{"formula": "manganese(II) phosphide (Mn3P2)", "sg": "P42/nmc", "xc": "r²SCAN+rVV10", "maximum local magnetic moment [μ_B]": 3.88, "μ_0M_s [T]": 0.00, "energy change from FM to the most stable non-FM ordering [meV per magnetic atom]": -297.4}
{"formula": "barium pernitride (BaN2)", "sg": "C2/c", "xc": "r²SCAN", "maximum local magnetic moment [μ_B]": 0.22, "μ_0M_s [T]": 0.00, "absolute DOS spin polarization at EF [%]": 0.00, "energy change from FM to the most stable non-FM ordering [meV per magnetic atom]": -28}
{"formula": "MoTa3Bi12O28", "sg": "P1", "xc": "r²SCAN", "maximum local magnetic moment [μ_B]": 0.43, "μ_0M_s [T]": 0.00, "energy change from FM to the most stable non-FM ordering [meV per magnetic atom]": -1}
{"formula": "SrMnO2(SO4)", "sg": "P-1", "xc": "r²SCAN+U", "remark": "the magnetic order is undecided", "maximum local magnetic moment [μ_B]": 2.51, "μ_0M_s [T]": 0.00, "energy change from FM to the most stable non-FM ordering [meV per magnetic atom]": -11}
{"formula": "CoHf4C2", "sg": "Cmcm", "xc": "r²SCAN", "maximum local magnetic moment [μ_B]": 0.66, "μ_0M_s [T]": 0.00, "absolute DOS spin polarization at EF [%]": 0.00, "energy change from FM to the most stable non-FM ordering [meV per magnetic atom]": -7}
{"formula": "SnNiCoSc", "sg": "F-43m", "xc": "r²SCAN", "maximum local magnetic moment [μ_B]": 1.58, "μ_0M_s [T]": 0.38, "absolute DOS spin polarization at EF [%]": 52, "energy change from FM to the most stable non-FM ordering [meV per magnetic atom]": 31}
{"formula": "GaMn2TiC2", "sg": "P63/mmc", "xc": "r²SCAN", "maximum local magnetic moment [μ_B]": 2.28, "μ_0M_s [T]": 0.00, "absolute DOS spin polarization at EF [%]": 0.00, "energy change from FM to the most stable non-FM ordering [meV per magnetic atom]": -35}
{"formula": "Ru2La2Si2O", "sg": "P-4m2", "xc": "GGA-PBEsol", "remark": "the magnetic order is undecided", "maximum local magnetic moment [μ_B]": 0.05, "μ_0M_s [T]": 0.05, "absolute DOS spin polarization at EF [%]": 9}
{"formula": "CoLa5S4", "sg": "I4/m", "xc": "r²SCAN", "maximum local magnetic moment [μ_B]": 1.08, "μ_0M_s [T]": 0.00, "absolute DOS spin polarization at EF [%]": 0.00, "energy change from FM to the most stable non-FM ordering [meV per magnetic atom]": -101}
{"formula": "Mn5GeB2", "sg": "I4/mcm", "xc": "r²SCAN", "maximum local magnetic moment [μ_B]": 2.65, "μ_0M_s [T]": 1.44, "absolute DOS spin polarization at EF [%]": 25, "energy change from FM to the most stable non-FM ordering [meV per magnetic atom]": 39}
{"formula": "GaFeIr2", "sg": "Cmcm", "xc": "r²SCAN", "maximum local magnetic moment [μ_B]": 3.37, "μ_0M_s [T]": 0.00, "absolute DOS spin polarization at EF [%]": 0.00, "energy change from FM to the most stable non-FM ordering [meV per magnetic atom]": -80}
{"formula": "BeMn2Dy2B7", "sg": "Pmc21", "xc": "r²SCAN", "remark": "4f moments left out", "maximum local magnetic moment [μ_B]": 2.24, "μ_0M_s [T]": 0.00, "absolute DOS spin polarization at EF [%]": 0.00, "energy change from FM to the most stable non-FM ordering [meV per magnetic atom]": -52}
{"formula": "Co12Ti2P7", "sg": "P-6", "xc": "r²SCAN", "maximum local magnetic moment [μ_B]": 1.22, "μ_0M_s [T]": 0.37, "absolute DOS spin polarization at EF [%]": 35, "energy change from FM to the most stable non-FM ordering [meV per magnetic atom]": 72}
{"formula": "CrFeSi2", "sg": "P21", "xc": "r²SCAN", "remark": "the magnetic order is undecided", "maximum local magnetic moment [μ_B]": 1.50, "μ_0M_s [T]": 0.00, "absolute DOS spin polarization at EF [%]": 0.00, "energy change from FM to the most stable non-FM ordering [meV per magnetic atom]": -1}
{"formula": "GdTlK2I6", "sg": "P21/c", "xc": "r²SCAN+rVV10", "remark": "the magnetic order is undecided", "maximum local magnetic moment [μ_B]": 7.00, "μ_0M_s [T]": 0.19, "energy change from FM to the most stable non-FM ordering [meV per magnetic atom]": 0.0}
{"formula": "SrMnO3", "sg": "Pm-3m", "xc": "r²SCAN+U", "maximum local magnetic moment [μ_B]": 2.51, "μ_0M_s [T]": 0.00, "energy change from FM to the most stable non-FM ordering [meV per magnetic atom]": -75, "observed": "ordered moment = 2.6 μB (cubic perovskite, for Mn)"}
{"formula": "Zr5CaC3", "sg": "C2/m", "xc": "r²SCAN", "remark": "the magnetic order is undecided", "maximum local magnetic moment [μ_B]": 0.13, "μ_0M_s [T]": 0.01, "absolute DOS spin polarization at EF [%]": 21}
{"formula": "Sn4FeMn", "sg": "I422", "xc": "r²SCAN", "maximum local magnetic moment [μ_B]": 3.41, "μ_0M_s [T]": 0.00, "absolute DOS spin polarization at EF [%]": 0.00, "energy change from FM to the most stable non-FM ordering [meV per magnetic atom]": -54}
{"formula": "MnHoPS", "sg": "Pmn21", "xc": "r²SCAN+rVV10", "remark": "4f moments left out", "maximum local magnetic moment [μ_B]": 4.02, "μ_0M_s [T]": 0.00, "energy change from FM to the most stable non-FM ordering [meV per magnetic atom]": -253}
{"formula": "ZnNi3Ta2", "sg": "P63/mmc", "xc": "r²SCAN", "remark": "the magnetic order is undecided", "maximum local magnetic moment [μ_B]": 0.37, "μ_0M_s [T]": 0.26, "absolute DOS spin polarization at EF [%]": 18, "energy change from FM to the most stable non-FM ordering [meV per magnetic atom]": 4}
{"formula": "TiCoN", "sg": "P4/nmm", "xc": "GGA-PBEsol", "remark": "the magnetic order is undecided", "maximum local magnetic moment [μ_B]": 1.56, "μ_0M_s [T]": 0.61, "absolute DOS spin polarization at EF [%]": 14, "energy change from FM to the most stable non-FM ordering [meV per magnetic atom]": 2}
{"formula": "CoMnB2", "sg": "Amm2", "xc": "r²SCAN", "maximum local magnetic moment [μ_B]": 2.55, "μ_0M_s [T]": 1.24, "absolute DOS spin polarization at EF [%]": 27, "energy change from FM to the most stable non-FM ordering [meV per magnetic atom]": 43, "observed": "Co0.5Mn0.5B (alloy, Pnma): saturation moment per atom = 0.4245 μB (VSM)"}
{"formula": "Cr4Si3", "sg": "Cmcm", "xc": "r²SCAN", "maximum local magnetic moment [μ_B]": 2.54, "μ_0M_s [T]": 0.00, "absolute DOS spin polarization at EF [%]": 0.00, "energy change from FM to the most stable non-FM ordering [meV per magnetic atom]": -155}
{"formula": "Fe2Be", "sg": "Cmcm", "xc": "GGA-PBEsol", "maximum local magnetic moment [μ_B]": 2.01, "μ_0M_s [T]": 1.53, "absolute DOS spin polarization at EF [%]": 6, "energy change from FM to the most stable non-FM ordering [meV per magnetic atom]": 12}